zinc-blende gallium arsenide in F4̄3m, Ge substitutional on As (Ge(As))
functional: r2SCAN with HSE06 band edges
trap level E_t − E_v (0/−): 0.12 eV
trap depth E_c − E_t (0/−): 1.23 eV
measured: GaAs (F-43m): defect level above the valence band 0.0404 eV (for Ge, acceptor, on As site); GaAs (zincblende, F-43m): defect level above the valence band 0.0404 eV (for Ge, acceptor, As site)

Ir2 Zn1 Zr1 in P4/mmm, 193Ir Mössbauer effect
functional: DFT-r2SCAN
Ir isomer shift relative to Ir metal: 0.19 mm/s

Sc5Ni4Ga in P4/mmm
functional: DFT-r2SCAN
ΔH_f: -0.53 eV atom⁻¹

H1 S1 Y1 in P6₃/mmc, (112̄0) in-plane biaxial strain of -2%
functional: DFT-HSE06
computed minimum direct band gap: 2.717 eV
E_strain: 8.490 meV/atom
mean in-plane normal stress in the tension-positive convention: -4.689 GPa

Li2ZnN2H2 in Pbcn
functional: DFT-HSE06
computed band gap E_g: 3.18 eV

B2 In1 Mn2 in Cmmm
functional: DFT-PBEsol
frequency of the lowest Γ-point optical mode (negative values denote imaginary frequencies): 95.22 1/cm

Y3Ni2IrIn3 in P-62m
functional: DFT-r2SCAN
Fermi-level DOS including spin-orbit effects: 0.83 per eV per atom

Ba1 Pt2 Sb2(110) surface in C2/m, film 4.8 angstroms in thickness
functional: DFT-r2SCAN
computed band gap E_g: 0.00 eV
measured: bulk Ba1 Pt2 Sb2 (monoclinic variant of CaBe2Ge2 type, C2/m): band gap 0 eV (a metal, no gap)

Cr2 Ga1 O8 Rb1 in C2/m, temp. 300 K
functional: DFT-r2SCAN
median phonon group velocity (heat-carrying modes): 1.9 km/s

TiCoIrAl in Pmmm
functional: PET-OMat-S (machine-learned potential)
frequency of the lowest Γ-point optical mode (negative values denote imaginary frequencies): 137.6 1/cm

lithium niobate-type magnesium titanate, under uniaxial strain of -1% in the [0001] direction
functional: rigid-ion Morse (force field)
volume per atom: 10.2 A^3/atom
measured: unstrained MgTiO3 (R-3): volume 10.26 Å³/atom (diffraction)

CuTe2 in Pa-3
functional: DFT-r2SCAN
EPC constant λ: 0.61
proportion of the total e-ph coupling strength λ carried by the three lowest-lying branches: 21 %
superconducting transition temperature: 1.6 K
superconducting critical temperature T_c (anisotropic calculation): 1.8 K
critical temperature T_c estimated with McMillan's equation: 1.8 K
critical temperature T_c estimated with the Allen–Dynes equation: 1.8 K
measured: electron–phonon coupling constant 0.5 (by McMillan's formula, from Tc and the Debye temperature), superconducting temperature 1.3 K (roughly, by transport and specific heat, on a single crystal)